Computed values

Compound	Symmetry	System	Theory	Remark	Result	lab value
CaAlO(BO3)	Ccc2	-	r²SCAN	-	bulk modulus 94 GPa	-
Hf3TiC4	R-3m	-	r²SCAN, from the optical spectrum	-	plasma energy of the free electrons 3.70 eV	-
Sc2Rh5GeB2	P4/mbm	-	r²SCAN	-	states at the Fermi level 0.19 per eV per atom	-
Ca4CuZn	P4/mmm	-	r²SCAN	-	mean Bader charge (Ca) 1.13 e; mean Bader charge (Cu) -2.15 e; mean Bader charge (Zn) -2.39 e	-
TaNiIrAl	F-43m	-	r²SCAN	-	wavelength (dip in reflectance) 460 nm; reflectance (dip in reflectance) 38 %	-
AlSnSe2	I4/mcm	-	HSE06 + spin-orbit coupling	-	undoped conductivity over relaxation time (300 K) 260 ×10¹⁸ per Ω m s; undoped conductivity over relaxation time (600 K) 260 ×10¹⁸ per Ω m s; undoped conductivity over relaxation time (900 K) 260 ×10¹⁸ per Ω m s	-
Ta2WGe2	P4/mbm	biaxially strained by -3% in the (001) plane	HSE	-	computed band gap 0.00 eV	-
HfTi5Al3	P63/mcm	-	r²SCAN	-	nearest neighbours (Ti–Al) 2.61 Å; nearest neighbours (Hf–Hf) 2.82 Å; nearest neighbours (Ti–Ti) 2.82 Å	-
Ba3ZnO4	Pnma	-	r²SCAN+rVV10	-	shear modulus 21 GPa; Young's modulus 57 GPa	-
FeCo2Si deposited on GaN (000-1)	-	-	r²SCAN with HSE06 band edges	this method failed its lab check	electron barrier 0.59 eV; hole barrier 2.57 eV	-
MgIrIn4	I4/mcm	-	r²SCAN	-	shear modulus 26.4 GPa; Young's modulus 71.3 GPa; Poisson ratio 0.35; density 8.63 g/cm³; hydrostatic bulk modulus 77.7 GPa; universal anisotropy index 0.54	-
Mg2Ag3Ga	P2/m	-	r²SCAN	-	interband ε2 (3 eV) 8.6; interband ε2 (5 eV) 2.0	-
Ba2V2Se2OF2	I4/mmm	-	LDA	not the ground state	spin polarisation near the Fermi level 23.53 %	-
Mg2Si2P3Bi	C2	-	QSGW	-	computed smallest direct gap 1.579 eV	-
CdTe	Pbca	-	HSE06+D3	-	computed least direct gap 1.76 eV; computed band gap with spin-orbit coupling 1.47 eV; density 5.92 g/cm³; energy above competing phases 39 meV/atom	CdTe (F-43m): band gap 1.51 eV (single crystal, 300 K, optical absorption), density 5.86 g/cm³ (300 K); CdTe (zincblende, F-43m): band gap 1.43 eV (298 K)
Sr2CoSi2O7	P-421m	-	r²SCAN+U	-	bulk over shear modulus 2.24; longitudinal sound speed 6.19 km/s; transverse sound speed 3.28 km/s; mean sound speed 3.66 km/s; Debye temperature 453 K; minimum lattice thermal conductivity 1.2 W/(m K)	-
Ba5In2As	I4/mcm	-	r²SCAN	metallic, and in good metals electrons carry most of the heat	bulk over shear modulus 2.50; longitudinal sound speed 2.59 km/s; transverse sound speed 1.32 km/s; mean sound speed 1.48 km/s; Debye temperature 128 K; minimum lattice thermal conductivity 0.24 W/(m K)	-
LaBiOTe2	P4/nmm	-	r²SCAN + spin-orbit coupling	-	valence spin splitting 0.00 meV; valence spin splitting coefficient α 0.00 eV Å; conduction spin splitting 0.00 meV; conduction spin splitting coefficient α 0.00 eV Å	-
ZrTi7N8	Cmmm	V_Ti^{0} center (site 2 of 4), 32-atom supercell, referenced to the pure elements	r²SCAN	-	formation energy 3.74 eV	-
TiMo2GaC2	P63/mmc	-	r²SCAN	-	permittivity at 633 nm (ε1) 8.7; permittivity at 633 nm (ε2) 20	-
Sc2ZnAl9	P4/mmm	-	r²SCAN	-	nearest neighbours (Al–Al) 2.83 Å; nearest neighbours (Zn–Al) 2.83 Å; nearest neighbours (Sc–Al) 2.86 Å	-
AcAgOSe(102)	P4/nmm	-	r²SCAN	-	surface energy 0.62 J/m²	-
NaSr2InCl8	P2/m	-	r²SCAN+rVV10	-	hole mass (at 20° from a) 5.0 m_e; hole mass (at 20° from the normal to the ab plane) 15 m_e; hole mass (along b) 16 m_e	-
Ca6AuIn2	P42/mnm	-	r²SCAN	-	mean Bader basin volume (Ca) 18.2 Å³; mean Bader basin volume (Au) 38.8 Å³; mean Bader basin volume (In) 66.2 Å³	-